Calculated properties

Compound & Symmetry & Case & Functional & Remark & Result & experimental value \\
\hline
orthorhombic ScRuIrIn & Pmmm & - & r²SCAN & - & magnitude of e²qQ/h at the Ru site 40.9 MHz; highest Ru NQR frequency 11.8 MHz; In-site V$_{zz}$ 5.50 ×10²¹ V/m²; quadrupole asymmetry parameter for indium 0.77; magnitude of e²qQ/h at the In site 103 MHz; highest In NQR frequency 16.3 MHz & - \\
Cr4ZnC2As & P-6m2 & - & r²SCAN & - & ΔE$_f$ -0.02 eV/atom & - \\
Sr2CoMoO6 & No. 225 & - & r2SCAN+U & - & ρ$_{calc}$ 5.70 g/cm^3 & - \\
kermesite (Sb$_2$OS$_2$) & - & F$_{O}$ center, on the 2i (0.03, 0.4, 0.07) site & r2SCAN+rVV10 with HSE06 band edges & further charges may be stable & ε(+/0) − E$_v$ 1.94 eV; E$_c$ − ε(+/0) 0.01 eV & - \\
tetragonal TaCrPt$_{14}$ & P4/mmm & - & r²SCAN & - & magnetic moment 0.00 μB per atom & - \\
monoclinic KWO(P$_2$O$_7$) & P2$_1$/c & - & r2SCAN+U & - & electron DOS effective mass 4.7 mₑ; CB effective density of states at room temperature 2.5e+20 per cm³; energy distance to the next-lowest conduction band with the same spin orientation 0.00 eV; absolute energy difference between the majority- and minority-spin conduction band edges 0.45 eV; effective mass of holes 6.2 mₑ; m$_{dh}$* 7.7 mₑ & - \\
rutile FeF$_2$ & P4$_2$/mnm & - & BLYP & - & polycrystalline shear modulus G 31.6 GPa; E$_{iso}$ 85.0 GPa; Poisson's ratio (polycrystalline average) 0.344; second-order elastic constant C$_{11}$ 111 GPa; second-order elastic constant C$_{12}$ 80.3 GPa; second-order elastic constant C$_{13}$ 73.4 GPa & C11 = 126.5 GPa (1.5 K), C12 = 98.72 GPa (1.5 K), C13 = 88.81 GPa (298 K) \\
Ti$_{1.25}$Sc$_{3.75}$Si$_3$ & P6$_3$/mcm & randomly mixed alloy & r²SCAN & - & V/N 18.4 Å3/atom & - \\
orthorhombic CeBS$_3$ & Pna2$_1$ & - & HSE & - & theoretical E$_g$ 3.34 eV & - \\
triclinic Sn$_3$SbBi$_3$ & P$\bar{1}$ & neutral Bi$_{i}$ center, supercell of 28 atoms & GGA-PBEsol & - & D(E) averaged from about 0.4 eV below to about 0.4 eV above E$_F$ 0.530 states/eV per atom & - \\
MgHgO2 & R-3m & - & TASK & - & hole conductivity effective mass (directional harmonic mean) 1.315 mₑ & - \\
orthorhombic Sc$_2$Pt$_3$Ge$_2$ & Pbam & - & r²SCAN & - & small-sphere absorption in water over the 400–700 nm range 11 μm²/μm³; small-sphere absorption in water over the 700–1350 nm range 3.2 μm²/μm³ & - \\
tetragonal Mg$_2$NbRh$_3$ & P4/mmm & - & r²SCAN & - & interband imaginary permittivity ε″ at 3 eV 17; interband imaginary permittivity ε″ at 5 eV 9.1 & - \\
C9H10BF3N3P & P21 & - & r2SCAN+rVV10 & - & average net Bader charge per C atom -0.05 e; average net Bader charge per H atom 0.09 e; average net Bader charge per B atom 2.42 e; average net Bader charge per P atom 1.50 e; average net Bader charge per N atom -0.59 e; average net Bader charge per F atom -0.86 e & - \\
TlBiTe2 & R-3m & (10-11) surface, ending in half a plane of Tl over Te & r2SCAN+rVV10 & - & isotropic part of the surface stress tensor (positive for tension) 0.2 N/m & - \\
AgAsSe & Pnma & (100) surface & r²SCAN & - & surface energy γ 0.24 J/m2 & - \\
rhombohedral AgBi$_2$PdO$_6$ & R3 & - & r²SCAN & - & V/N 14.0 Å3/atom & - \\
AgCdBr3 & P21/m & - & r2SCAN+rVV10 & - & m* of holes at 6° from the normal to (001) 2.8 mₑ; hole band mass in a direction inclined at 6° to [100] 5.5 mₑ; hole effective mass along the b axis 6.0 mₑ & - \\
C2H2AgN7O4 & P212121 & - & r2SCAN+rVV10 & - & E above hull 803 meV per atom; cohesive energy per atom 4.09 eV/atom; ρ$_{calc}$ 2.80 g/cm^3 & - \\
2H-barium nickelate & - & - & HSE & - & theoretical E$_g$ 3.34 eV & - \\
tetragonal Ba$_2$IrO$_4$ & I4/mmm & inner-shell 1s electrons of O atoms, reference: IrO2, in space group 136 & r²SCAN & - & E$_B$ referred to the Fermi level 528.85 eV; core-level shift -1.15 eV; ΔBE (initial-state contribution) -1.50 eV; core-hole screening contribution to the binding energy shift 0.35 eV & - \\
amorphous Hf2Si2O5N2 & - & Sn on Si's site & HSE & this method missed its lab check in oxides; a learned potential made the glass; often inside a band & σ[ε$_{vert}$(-1→-2) − E$_{VBM}$] over sites 0.83 eV & - \\
Ba2AuSb2 & C2/m & - & r2SCAN+rVV10 & - & average net Bader charge per Ba atom 1.30 e; average net Bader charge per Au atom -0.82 e; average net Bader charge per Sb atom -0.89 e & - \\
CsTmZnTe3 & Cmcm & Cs vacancy, in the growth that favours it most & r2SCAN+rVV10 with HSE06 band edges & - & energy of defect formation with the Fermi level at the gap centre 0.03 eV & - \\
triclinic Cu$_2$MgSi$_4$O$_{12}$ & P$\bar{1}$ & - & r²SCAN & - & E above hull 65 meV per atom; cohesive energy per atom 5.62 eV/atom; ρ$_{calc}$ 3.65 g/cm^3 & - \\
orthorhombic ordered Mo$_{0.5}$W$_{0.5}$Ge$_2$ & Cmmm & at 6 GPa & r²SCAN & - & longest center-to-vertex distance in the Mo coordination polyhedron 2.733 angstrom; dilatation ΔV/V -3.009 % & - \\
tetragonal LaRh$_2$SnP & P4/nmm & - & r²SCAN & - & P-site V$_{zz}$ -3.13 ×10²¹ V/m²; quadrupole asymmetry parameter for phosphorus 0.00 & - \\
hexagonal Sb$_2$Te & - & S$_{Te}$ center (3-fold site), 1/12 substitution & HSE06+D3(BJ) & - & substitution energy -0.08 eV & - \\
orthorhombic Bi$_2$NiTeO$_8$ & Cmmm & - & r2SCAN+U & - & bulk modulus K 151 GPa & - \\
cubic PdAl$_2$ & Fm$\bar{3}$m & (111) face, Al-terminated, with Pd beneath & r²SCAN & - & surface energy γ 1.25 J/m2 & - \\
Y2Ag7 & Cmcm & - & r²SCAN & - & theoretical E$_g$ 0.00 eV & - \\
triclinic AgH$_2$Cl$_4$ & P$\bar{1}$ & - & r2SCAN+rVV10 shifted to the HSE06 gap & - & theoretical optical absorption onset relative to E$_g$ 0.02 eV; direct absorption edge (α = 10 μm⁻¹) 1.71 eV; absorption coefficient at 589 nm from direct transitions 0.00 per μm; photovoltaic efficiency limit of a 0.5 μm film from direct optical transitions 21.2 % & - \\